Computed values

1. alpha-cristobalite SiO2 [P41212], +1% uniaxial strain along [001]: HSEsol theoretical band gap 7.37 eV; vs experimental value: unstrained SiO2 (quartz, P3121): band gap 9.0 eV (approximate)
2. TaNiPd [Cmcm]: r²SCAN shear modulus 67.6 GPa, Young's modulus 184 GPa, Poisson ratio 0.36, density 13.6 g/cm³, hydrostatic bulk modulus 221 GPa, universal anisotropy index 1.6
3. V2NiPd [P4/mmm]: r²SCAN shear modulus 85.5 GPa, Young's modulus 222 GPa, Poisson ratio 0.30, density 8.60 g/cm³, hydrostatic bulk modulus 183 GPa, universal anisotropy index 2.7
4. Bi5Sb7 [Cm]: HSE theoretical band gap with spin-orbit coupling 0.00 eV
5. SrCaAs2 [P-62m], valence-band holes: r2SCAN with spin–orbit coupling (remark: The undoped crystal's own electrons and holes change the coefficient by 10 μV/K or more up to 10¹⁸ per cm³ at 300 K, up to 10¹⁹ at 600 K and up to 10²⁰ at 900 K, and the second set's often at heavier doping and lower temperature too. Those values, of which some even have their sign reversed, hang on the gap, and on giving electrons and holes the same relaxation time. r2SCAN usually makes a gap too narrow. HSE06 gives these bands a gap of 0.57 eV) Seebeck coefficient at 600 K (doping 1e+18 per cm³) -195 μV/K, Seebeck coefficient at 600 K (doping 1e+19 per cm³) 38 μV/K, Seebeck coefficient at 600 K (doping 1e+20 per cm³) 155 μV/K, Seebeck coefficient at 600 K (doping 1e+21 per cm³) 59 μV/K
6. (101)-oriented Al2BiSb surface [I-42d], a half layer of Al termination above Bi, from the bulk band edges: HSE surface ionization energy 4.96 eV
7. SbO(PO4) [C2/c], at 300 K: r²SCAN cubic forces at classical thermal displacements percent of harmonic 13, four phonon percent of heat carrying phonons scattering 25, tunnelling percent of conductivity 4
8. orthorhombic strontium plumbate, start: r²SCAN: GW (G₀W₀@r2SCAN) theoretical band gap 1.62 eV; vs experimental value: band gap 1.76 eV (optical)
9. (10-12)-oriented LuCuS2 surface [P3m1], S termination above Lu, from the bulk band edges: HSE surface ionization energy 5.44 eV
10. Na4(AsO4)(OH) [Pnma]: r2SCAN shifted to the HSE06 gap refractive index at long wavelengths 1.56, electronic permittivity 2.43, refractive index at 589 nm 1.58, birefringence at long wavelengths 0.009, birefringence at 589 nm 0.008, Abbe number 51
11. Ba4GeI4 [C2/m], at 300 K: r2SCAN+rVV10 frequency below which heat is carried in 100 nm grains (50%) 27 cm-1, frequency below which heat is carried in 100 nm grains (90%) 90 cm-1
12. GeClF3 [Cmc2_1], at 3 GPa: optB88-vdW (remark: doubtful) hole mass (harmonic mean over directions) 2.960 m_e
13. rhombohedral antimony selenide [R-3m], n-type conduction: r2SCAN with spin–orbit coupling (remark: The undoped crystal's own electrons and holes change the coefficient by 10 μV/K or more up to 10¹⁸ per cm³ at 300 K, up to 10¹⁹ at 600 K and up to 10¹⁹ at 900 K, and the second set's often at heavier doping and lower temperature too. Those values, of which some even have their sign reversed, hang on the gap, and on giving electrons and holes the same relaxation time. r2SCAN usually makes a gap too narrow. HSE06 gives these bands a gap of 0.19 eV) highest power factor over relaxation time (300 K) 2.8 ×10¹⁰ W/(m K² s)
14. cubic potassium zinc fluoride: optB88-vdW isotropic shear modulus 36.9 GPa, isotropic Young's modulus 95.6 GPa, isotropic Poisson's ratio 0.297, elastic constant C11 134 GPa, elastic constant C12 50.8 GPa, elastic constant C13 50.8 GPa; vs experimental value: shear modulus 39.2 GPa (Voigt average of measured elastic constants), Poisson's ratio 0.289 (perovskite, 295 K, Hill average of measured single-crystal constants, ultrasonic pulse), C11 134.5 GPa, C12 52.7 GPa
15. RbPaCl6 [R-3m]: r2SCAN+rVV10 field gradient Vzz (Rb) 0.69 ×10²¹ V/m², field gradient's asymmetry (Rb) 0.01, quadrupole coupling size (Rb) 2.24 MHz, highest NQR line (Rb) 1.12 MHz, field gradient Vzz (Pa) -2.56 ×10²¹ V/m², field gradient's asymmetry (Pa) 0.00
16. RbKAuBi [Ama2]: r2SCAN+D3(BJ)-ATM lowest optical phonon at the zone centre (negative if imaginary) 26.74 cm⁻¹, mean electronic relative permittivity 7.670, long-wavelength refractive index (mean over directions) 2.769